Computed values

compound & symmetry & system & functional & remark & result & experimental value \\
\hline
rhombohedral AlBN2 & R-3m & - & HSE06 & - & total magnetic moment per atom 0.00 Bohr magnetons per atom & - \\
monoclinic ordered Sn0.5Ge0.5Se2 & P2/m & nanosheet, number of layers: 2 & PBE+D3(BJ) & - & cleaving energy 0.38 J m⁻² & - \\
B2 ScCu & - & - & PET-OMAD-S (machine-learned potential) & - & VRH Poisson's ratio 0.304; polycrystalline longitudinal sound velocity 5.152 km s⁻¹; polycrystalline transverse sound velocity 2.734 km s⁻¹; θD from elastic constants 357.1 K & - \\
monoclinic Mn2CrI6 & P2_1/c & - & r2SCAN+U+rVV10 & - & calculated energy band gap 0.98 eV & - \\
Sn2Ge2TeSe3 & Cm & - & r2SCAN & - & average distance between Te and its 6 nearest neighbours 3.106 angstrom; average distance between Se and its 6 nearest neighbours 3.001 angstrom & - \\
monoclinic CsGdGeS4 & P2_1 & - & r2SCAN+rVV10 & - & calculated minimum direct band gap 2.87 eV & - \\
orthorhombic Li4TiF7 & Imm2 & - & r2SCAN+U & the magnetic order is undecided & largest site-resolved magnetic moment 0.74 μ_B; magnetisation μ0M 0.08 T; min(E_non-FM) − EFM 0.0 meV per magnetic atom & - \\
monoclinic AuSbI3Br & P2_1 & - & r2SCAN & - & calculated minimum direct band gap 1.75 eV & - \\
triclinic K3RuO4 & P-1 & - & r2SCAN & - & formation energy per atom -1.49 eV/atom & - \\
antiperovskite Ni3InN & - & - & r2SCAN+rVV10 & - & formation energy per atom -0.17 eV/atom & - \\
ZnSe & - & uniaxially strained by +1% along [001] & PBEsol & without LO-TO splitting & highest phonon wavenumber at q = 0 (without LO–TO splitting) 209 cm^-1 & unstrained ZnSe (zinc blende, F-43m): highest zone-centre phonon = 205 cm⁻¹ (powder, 300 K, Raman scattering) \\
cubic Zr3Ni3Sb4 & I-43d & - & r2SCAN & - & density ρ 8.28 g/cm3; E_compound − E_competing phases 16 meV/atom; energy of cohesion 4.84 eV/atom & - \\